First-principles data

Task: estimate the DFT (r2SCAN) result for SrAl2Te4 (I422, #97) (-0.75% biaxial strain in the (001) plane).
Answer: volume 33 Å³/atom

Task: estimate the r2SCAN+U result for CuPd4O5 (Cccm, #66).
Answer: volume 12 Å³/atom

Task: estimate the DFT (r2SCAN) result for ZrRh4Zn2Si (P4/mmm).
Answer: volume 14 Å³/atom

Q: What does DFT (r2SCAN) give for MnIr3 (Pmmn, #59)?
A: The volume is 14 Å³/atom.

Task: estimate the DFT (r2SCAN) result for KTlOsF6 (C2).
Answer: volume 20 Å³/atom

Task: estimate the DFT (LDA) result for Ti2V3Pd (R-3m, #166).
Answer: volume 14 Å³/atom

Experiment gives Mg2[B2O4(OH)](OH) (P21/c) a volume of 8.50 Å³/atom (diffraction).
Q: What does DFT (r2SCAN) give for ascharite (Mg2[B2O4(OH)](OH))?
A: The volume is 8 Å³/atom.

Task: estimate the r2SCAN+rVV10 result for Sc5SnBi4 (I4/m).
Answer: volume 26 Å³/atom

Task: estimate the DFT-PBEsol result for SnZnGe2O6 (R3, #146) (R3 order with 100% unlike pairs).
Answer: volume 11 Å³/atom

In the lab, Al2Pt (Fm-3m) shows a volume of 17.20 Å³/atom (diffraction).
Task: estimate the EAM (force field) result for Al2Pt (I4/mcm) (remark: doubtful: it relaxed to a cell whose proportions differ from the given one's by over 8%).
Answer: volume 17 Å³/atom

In experiments on unstrained Nb3Ir (Pm-3n), the volume is 16.89 Å³/atom (diffraction).
Task: estimate the DFT-PBEsol result for Nb3Ir (Pm-3n) (-0.5% biaxial strain in the (001) plane).
Answer: volume 17 Å³/atom

Task: estimate the DFT (r2SCAN) result for MgZnY (P-62m, #189).
Answer: volume 24 Å³/atom

Q: What does DFT-PBEsol give for CaCu2S2 (P-3m1, #164)?
A: The volume is 17 Å³/atom.

Q: What does DFT (r2SCAN) give for LaZrGe3 (P63/mmc)?
A: The volume is 22 Å³/atom.

Task: estimate the rVV10 result for Sn2Te (Cmcm, #63).
Answer: volume 38 Å³/atom

Task: estimate the r2SCAN+rVV10 result for K3NaSn3Se8 (P4/nbm, #125).
Answer: volume 30 Å³/atom

Experimentally, unstrained SnS (Pnma) has a volume of 24.54 Å³/atom (diffraction).
Q: What does MS1 give for alpha-SnS (Pnma) (-2.25% biaxial strain in the (001) plane) (remark: doubtful: the cell may not be fully relaxed)?
A: The volume is 25 Å³/atom.

Task: estimate the HISS+SOC result for VAgGa2 (P4/mmm, #123).
Answer: volume 15 Å³/atom

Q: What does DFT (r2SCAN) give for Pr2Cd6O8(O2) (C2/m, #12)?
A: The volume is 14 Å³/atom.

Task: estimate the LAK result for Pb4MgS5 (I4).
Answer: volume 27 Å³/atom

Task: estimate the r2SCAN+rVV10 result for CaIrPb2 (Cmcm, #63) (+2% biaxial strain in the (001) plane).
Answer: volume 24 Å³/atom

Q: What does PET-OMAD-S (machine-learned potential) give for In4B4P2SbAs5 (I-42m, #121)?
A: The volume is 20 Å³/atom.

Task: estimate the DFT (r2SCAN) result for Mn3Al2Ge (Cmmm, #65).
Answer: volume 14 Å³/atom

Task: estimate the DFT-PBEsol result for Sr5Al (R32).
Answer: volume 43 Å³/atom